When Y4ThN5 in C2/m, no. 12 is calculated with r²SCAN, the shear modulus is 114 GPa and the tensile modulus is 279 GPa.

We ran r²SCAN on Sr2BiRuO6 in P21/c, no. 14 and found that its shear modulus is 56.7 GPa, its tensile modulus is 150 GPa, its Poisson's ratio σ is 0.32, its crystal density is 6.77 g/cc, its bulk modulus −V(∂P/∂V) is 138 GPa and its A^U is 0.48.

We ran r²SCAN on SrAsH in R3m, no. 160 and found that its shear modulus is 23.3 GPa, its tensile modulus is 57.8 GPa, its Poisson's ratio σ is 0.24, its crystal density is 4.05 g/cc, its bulk modulus −V(∂P/∂V) is 36.5 GPa and its A^U is 0.74.

When Hf4ZrRh in P4/mmm, no. 123 is calculated with r²SCAN, the shear modulus is 51.5 GPa, the tensile modulus is 135 GPa, the Poisson's ratio σ is 0.31, the crystal density is 12.1 g/cc, the bulk modulus −V(∂P/∂V) is 119 GPa and the A^U is 0.54.

We ran r²SCAN on Zr2Si2TeSe in P4mm and found that its shear modulus is 47.0 GPa, its tensile modulus is 109 GPa, its Poisson's ratio σ is 0.15, its crystal density is 5.85 g/cc, its bulk modulus −V(∂P/∂V) is 32.6 GPa and its A^U is 4.2.

As measured, SrH2 (Pnma) has a density of 3.27 g/cm³ (distorted PbCl2 type). As measured, SrH2 (P63/mmc) has a bulk modulus of 42.4 GPa (extrapolated to zero pressure from above about 7 GPa, at room temperature, by x-ray diffraction under compression, on a powder). We ran r²SCAN on orthorhombic strontium dihydride and found that its shear modulus is 26.6 GPa, its tensile modulus is 65.1 GPa, its Poisson's ratio σ is 0.22, its crystal density is 3.34 g/cc, its bulk modulus −V(∂P/∂V) is 39.2 GPa and its A^U is 0.07.

When Tl2ScSbTe4 in P2/m is calculated with r2SCAN+rVV10, the shear modulus is 22.1 GPa, the tensile modulus is 55.5 GPa, the Poisson's ratio σ is 0.26, the crystal density is 6.96 g/cc, the bulk modulus −V(∂P/∂V) is 37.9 GPa and the A^U is 1.9.

We ran r²SCAN on Ba3(PSe4)(PO4) in P-1, no. 2 and found that its shear modulus is 14.6 GPa, its tensile modulus is 38.5 GPa, its Poisson's ratio σ is 0.32, its crystal density is 4.72 g/cc, its bulk modulus −V(∂P/∂V) is 34.8 GPa and its A^U is 1.3.